Calculated properties

crystal	space group	system	expt.	functional	remark	result
tetragonal SrNiRuB₂	I4̄m2	-	-	r2SCAN	-	imaginary part of the interband dielectric function at 3 eV 9.3; imaginary part of the interband dielectric function at 5 eV 5.1
monoclinic ordered Zr₀.₅Ti₀.₅Te₂	C2/m	ultrathin sheet, number of layers: 1	-	rev-vdW-DF2	doubtful: two programs disagree under rev-vdW-DF2	cleavage energy 0.41 J/m2
tetragonal ordered InP₀.₅Sb₀.₅	P4̄m2	under 4.5 GPa	-	vdW-DF3-opt2	-	V/N 22.9 Å^3/atom
Cs6H2Br3F	C2/m	-	-	r2SCAN+rVV10	-	hull distance 48 meV/atom; cohesive energy 2.79 eV per atom; density ρ 3.93 g/cm^3
trigonal GeS	P3m1	ultrathin sheet, number of layers: 3	bulk GeS (Pnma): smallest direct gap = 1.6 eV (single crystal, room-temperature absorption)	HSEsol	-	computed minimum direct band gap 1.631 eV
orthorhombic YRhSn₂	Cmcm	-	-	r2SCAN	-	modulus of rigidity (G) 38.5 GPa; tensile modulus 102 GPa; Poisson's ratio (μ) 0.33; density ρ 8.19 g/cm^3; hydrostatic bulk modulus 97.8 GPa; universal anisotropy index A^U 1.1
InP/MgTe₀.₀₆₂₅Se₀.₉₃₇₅ heterostructure grown on InP(110)	-	-	-	HSE06 + spin-orbit coupling	-	valence-band edge of InP above that of MgTe0.0625Se0.9375 1.06 eV; computed bandgap of InP 1.38 eV; computed bandgap of MgTe0.0625Se0.9375 3.20 eV
C10H20CuN2O4	P1	-	-	r2SCAN+rVV10	-	conduction-band density-of-states effective mass 11 m0; CB effective density of states at 300 K 9.4e+20 per cm³; energy separation to the next conduction band of the same spin 2.21 eV; exchange splitting between the conduction band minima of the two spin channels 2.24 eV; effective mass (holes) 12 m0; density of states effective mass of holes 5.4 m0
Y2CuTe	R3m	on the lattice of Y2PdTe	-	PBEsol	-	basal-plane ρ_e-ph at 300 K 95.23 μΩ-cm; 300 K lattice-scattering resistivity along c 89.89 μΩ-cm; electron-phonon interaction constant lambda 0.711; electron mean free path λ (300 K) 2.325 nm
monoclinic NaPt(SO₄)₂	C2/m	-	-	HSE06	-	computed VBM–CBM gap 2.72 eV
Sc4PtAg3	P4/mmm	-	-	HSE06	-	computed VBM–CBM gap 0.00 eV
cubic Ca₈PN₄	F4̄3m	-	-	r2SCAN	-	mean net atomic charge of Ca from Bader analysis 1.37 e; mean net atomic charge of P from Bader analysis -2.12 e; mean net atomic charge of N from Bader analysis -2.06 e
monoclinic C₈H₄F₄O	P2₁/c	-	-	r2SCAN+rVV10	-	C 2p orbital occupancy per atom 2.5; occupied C 2p band center relative to the valence band maximum -4.68 eV; H 1s orbital occupancy per atom 0.7; occupied H 1s band center relative to the valence band maximum -5.25 eV; O 2p orbital occupancy per atom 4.5; occupied O 2p band center relative to the valence band maximum -3.10 eV
rhombohedral BiMg₂SbO₆	R3	-	-	r2SCAN	-	elastic tensor component C11 251 GPa; elastic tensor component C12 107 GPa; elastic tensor component C13 81.0 GPa; elastic tensor component C33 192 GPa; elastic tensor component C44 68.7 GPa; elastic tensor component C14 5.5 GPa
monoclinic SnTeSe₄	C2/m	-	-	r2SCAN+rVV10	-	computed direct band gap 1.04 eV; computed electronic band gap E_g with SOC included 0.19 eV
tetragonal YInBi₂	P4/mmm	-	-	r2SCAN+rVV10	-	centroid of the occupied Bi 6s PDOS (E_F = 0) -11.09 eV; Bi 6p orbital occupancy per atom 3.3; centroid of the occupied Bi 6p PDOS (E_F = 0) -3.03 eV
orthorhombic SrPd₂Sn₄	Cmcm	-	-	r2SCAN+rVV10	-	V/N 23.3 Å^3/atom
CdAlSbS	Pmn21	-	-	r2SCAN+rVV10	-	B_0 57 GPa
tetragonal Na₂SrSiSe₄	I4̄2m	-	-	PET-OMat-S (machine-learned potential)	-	lowest optical phonon frequency at Γ (imaginary shown as negative) 33.98 cm⁻¹
orthorhombic Rh₃PdSb₂	Pmc2₁	-	-	r2SCAN	-	Bader volume averaged over Rh sites 16.6 Å³; Bader volume averaged over Pd sites 16.5 Å³; Bader volume averaged over Sb sites 16.4 Å³
monoclinic Pb₂Mn₃(HPO₄)₂(PO₄)₂	P2₁/c	-	-	r2SCAN+U	-	m_h at 5° to [001] 14 m0; m* of holes at 5° from the normal to (100) 42 m0
rhombohedral Mg₅Ni₃O₈	R3̄m	-	-	r2SCAN+U	-	net magnetization 0.00 μB/atom
orthorhombic TaNiTe₅	Cmcm	-	-	r2SCAN+rVV10	-	average on-site harmonic force constant for nickel 148 N/m; average on-site harmonic force constant for tantalum 230 N/m; average on-site harmonic force constant for tellurium 106 N/m
monoclinic MgCd₃Zn₂O₆	Pm	V_Cd⁰ (site 3 of 3), calculated in a cell of 24 atoms	-	SCAN+rVV10	-	total spin moment per cell 2 μB; max. atomic spin moment m_s 0.573 μB
tetragonal Rb₃MnBr₅	I4/mcm	-	-	r2SCAN+U+rVV10	-	V/N 34.5 Å^3/atom
pyrite-type GeN₂	-	Si_N	-	DD-RSH-CAM	-	triple donor level (+3/+2) above E_v 0.00 eV; triple donor level (+3/+2) below E_c 4.09 eV; double donor level (+2/+1) above E_v 0.23 eV; double donor level (+2/+1) below E_c 3.87 eV; donor level (+1/0) above E_v 0.82 eV; donor level (+1/0) below E_c 3.28 eV
orthorhombic PtP₂O₆	Pmna	holes	-	HSE06 + spin-orbit coupling	The holes are so heavy that they may hop rather than move in bands, which the calculation assumes	Seebeck coefficient at 300 K and a carrier concentration of 1e+18 cm⁻³ 756 μV K⁻¹; Seebeck coefficient at 300 K and a carrier concentration of 1e+19 cm⁻³ 558 μV K⁻¹; Seebeck coefficient at 300 K and a carrier concentration of 1e+20 cm⁻³ 359 μV K⁻¹; Seebeck coefficient at 300 K and a carrier concentration of 1e+21 cm⁻³ 162 μV K⁻¹
NaBa4Sb3O12	Im-3m	-	density = 6.65 g/cm³ (cubic)	r2SCAN	-	hull distance 0.0 meV/atom; cohesive energy 4.92 eV per atom; density ρ 6.56 g/cm^3; formation enthalpy with spin-orbit coupling -2.364 eV per atom
rutile NiF₂	-	-	ordered moment = 2 μB (rutile, for Ni)	AM05	-	max. atomic spin moment m_s 1.541 μB
C15 TaCo2	Fd-3m	-	-	r2SCAN	metallic, and in good metals electrons carry most of the heat	B/G 2.26; speed of longitudinal sound waves 5.31 km s⁻¹; transverse elastic wave velocity v_t 2.80 km s⁻¹; average sound velocity 3.13 km s⁻¹; T_D 398 K; amorphous limit of the lattice thermal conductivity 1.1 W/m-K
SrBiSb	Cmcm	-	-	r2SCAN+rVV10	-	imaginary part of the interband dielectric function at 0.5 eV 42; imaginary part of the interband dielectric function at 0.75 eV 31; imaginary part of the interband dielectric function at 1 eV 26; imaginary part of the interband dielectric function at 1.25 eV 19; imaginary part of the interband dielectric function at 1.5 eV 15; imaginary part of the interband dielectric function at 2 eV 11
triclinic Ca₂FeRhO₆	P1̄	-	-	r2SCAN+U	-	Fe 3d orbital occupancy per atom 5.7; centroid of the occupied Fe 3d PDOS (E_F = 0) -6.05 eV; Rh 4d orbital occupancy per atom 6.7; centroid of the occupied Rh 4d PDOS (E_F = 0) -4.29 eV; O 2p orbital occupancy per atom 5.1; centroid of the occupied O 2p PDOS (E_F = 0) -3.12 eV